- Mo2STe3 [P-3m1, trigonal], (0001) in-plane biaxial strain of -3%: rVV10 lowest Γ-point phonon frequency excluding acoustic modes (imaginary reported as negative) 15.11 1/cm
- AsPdRu [F-43m, cubic]: HSE bulk elastic modulus 205 GPa
- BaHf4O12Sr3 [P4/mmm, tetragonal]: HSE calculated direct gap Eg,dir 5.557 eV
- Y3Ru2Cu [P4/mmm]: r²SCAN volume 20.0 Å³/atom
- double perovskite Ba2CaO6Te, K-for-Ba substitution (K_Ba): r2SCAN with HSE06 band edges (remark: further charges may be stable) 300 K emission peak width (FWHM) for capture of a CBM electron by the 0 charge state 0.71 eV
- NaC4N3 (sodium tricyanomethanide) [P-1, triclinic]: HSE calculated direct gap Eg^dir 4.94 eV, calculated E_gap with SO coupling 4.91 eV
- Na3S8Y3Zr [R-3m, rhombohedral]: r²SCAN volume 23.7 Å³/atom
- BaMo2O8Rb2 [R-3m, rhombohedral]: DD-RSH-CAM calculated Eg (DD-RSH-CAM) 8.22 eV [experimental value: optical gap = 4.4 eV (UV/Vis-NIR absorption edge)]
- Na2Se4TaTl [I-42m, tetragonal]: DFT-LDA electron effective mass m* 0.90 mₑ
- Z phase (CrNTa), (001) in-plane biaxial strain of +0.75%: GGA-PBEsol lowest Γ-point phonon frequency excluding acoustic modes (imaginary reported as negative) 106.2 1/cm
- NbO6SnTa [Cm, monoclinic], conduction electrons: r2SCAN + spin-orbit coupling (PF/τ)_max (300 K) 6.8 ×10¹⁰ W/(m K² s), (PF/τ)_max (600 K) 16 ×10¹⁰ W/(m K² s), (PF/τ)_max (900 K) 23 ×10¹⁰ W/(m K² s)
- TlGe3TaO9 [P-6c2]: r²SCAN maximum squared thickness-shear coupling factor 0.3 %, max. e31,f (clamped film) 0.17 C m⁻², maximum energy harvesting figure of merit 0.23 GPa
- PbZrF6 (lead hexafluorozirconate) [Fm-3m, cubic]: PET-MAD-S 1.6 (machine-learned potential) G_VRH 14.07 GPa, polycrystalline Young's modulus (Hill) 38.62 GPa, elastic modulus C11 126.5 GPa, elastic modulus C12 12.30 GPa, elastic modulus C44 2.39 GPa, Poisson's ratio from the Hill-averaged bulk and shear moduli 0.372
- AgAlPd2 [Fm-3m, cubic], (111)-oriented surface: r²SCAN surface energy 1.42 J m-2
- Ba3Nb5O12Zr [P4/nmm, tetragonal]: HSE calculated energy band gap 0.00 eV
- Ge3Ta2Ti3 [P63/mcm, hexagonal], neutral Ti antisite on the Ge site (Ti_Ge), 32-atom cell, μi = μi(pure element): GGA-PBEsol formation energy 2.41 eV
- Co2In9K [P6/mmm, hexagonal]: r²SCAN shear modulus μ 34.8 GPa, modulus of elasticity 85.6 GPa, Poisson's ratio 0.23, calculated density 7.04 g/cm^3, bulk modulus −V(∂P/∂V) 52.2 GPa, Ranganathan–Ostoja-Starzewski anisotropy index 0.06
- Sc2Te3 [Fddd], Zr on Sc's site, site 16g at 0.12 0.12 0.04: r2SCAN+rVV10 with HSE06 band edges trap level Et − Ev (+/0) 0.59 eV, trap depth Ec − Et (+/0) 0.01 eV
- P21/c TaON(11-1) on F-43m CdTe(100): r2SCAN+rVV10 with HSE06 band edges valence-band edge of TaON above that of CdTe -2.35 eV, conduction-band edge of TaON above that of CdTe -0.564 eV
- Co3Hf2Si4 [Pbcn, orthorhombic], (001)-oriented surface, Hf termination above Si: r²SCAN WF 3.22 eV
- BiNa5Te4 [Immm, orthorhombic]: r2SCAN shifted to the HSE06 gap + spin-orbit coupling calculated blueshift of the absorption onset from the bandgap 0.39 eV, direct absorption edge (α = 10 μm⁻¹) 1.77 eV, direct absorption coefficient at 589 nm 33 per μm, maximum theoretical PV efficiency for a 0.5-micrometer-thick absorber (direct absorption only) 21.8 %
- CaGe2Zn2 [Fmmm, orthorhombic]: GGA-PBEsol (remark: doubtful: it relaxed to a cell whose proportions differ from the given one's by over 8%) volume 18.8 Å³/atom [experimental value: CaGe2Zn2 (I4/mmm): volume = 19.23 Å³/atom (diffraction)]
- PbCdI2Br2 [C2/m]: r2SCAN+rVV10 CB effective mass mn* within the layers 0.53 mₑ, m*_DOS (electrons) 0.82 mₑ, 300 K effective density of conduction-band states NC 1.9e+19 cm⁻³, energy difference between the first and second conduction bands 0.24 eV, hole effective mass 1.1 mₑ, effective hole mass in the layer plane 0.90 mₑ
- CdPdTi6 [Pm-3, cubic]: HSE N(E) within ~0.2 eV of EF 0.746 states/eV per atom
- K2TeO3 (potassium tellurite) [P-3, trigonal], Nd-for-Te substitution (Nd_Te): r2SCAN with HSE06 band edges (remark: further charges may be stable; 4f levels left out) trap level Et − Ev (0/-) 3.10 eV, trap depth Ec − Et (0/-) 1.65 eV
- C4Ta3Ti [Pm-3m, cubic]: r²SCAN root-mean-square Fermi speed ⟨v_F²⟩^(1/2) 8.68 10⁵ m/s, a-axis plasma frequency 7.21 eV, plasma energy along the b direction 7.21 eV, plasma frequency ωp along c 7.21 eV
- MoSi2(001) [I4/mmm]/OsSi(100) [P213]: r2SCAN+rVV10 minimum distance across the interface d_min 2.28 angstrom, interfacial dipole shift -0.206 eV
- Ta2O5 (tantala) [Pmmn, orthorhombic], (001) in-plane biaxial strain of -2%: GGA-PBEsol calculated energy band gap 2.60 eV [experimental value: unstrained Ta2O5 (orthorhombic): band gap = 4.1 eV]
- F-43m ZnTe(110) on F-43m GaSb(110): r2SCAN+rVV10 with HSE06 band edges valence-band edge of ZnTe above that of GaSb -0.773 eV, conduction-band edge of ZnTe above that of GaSb 0.647 eV [experimental value: the interface of GaSb with ZnTe: valence band offset = 0.34 eV (in size, crystalline ZnTe on GaSb(110), photoemission), conduction band offset = 1.25 eV (in size, crystalline ZnTe on GaSb(110), photoemission)]
- SSe2Zr [P21/m, monoclinic]: r2SCAN+rVV10 vib. free energy (50 K) 34 meV per atom, vib. free energy (100 K) 30 meV per atom, vib. free energy (200 K) 12 meV per atom, vib. free energy (298 K) -17 meV per atom, vib. free energy (600 K) -146 meV per atom, vib. free energy (1000 K) -378 meV per atom
- perovskite ETO [Pm-3m, cubic]: optB88-vdW elastic modulus C33 346 GPa, elastic modulus C44 96.1 GPa, elastic modulus C66 96.1 GPa [experimental value: C44 = 116.3 GPa (cubic perovskite, single crystal, 288 K, resonant ultrasound spectroscopy)]
- Sb4Zr5 [P63/mcm, hexagonal], P-for-Sb substitution (P_Sb) (8-fold site), site fraction 1/16: GGA-PBEsol energy of substitution -1.87 eV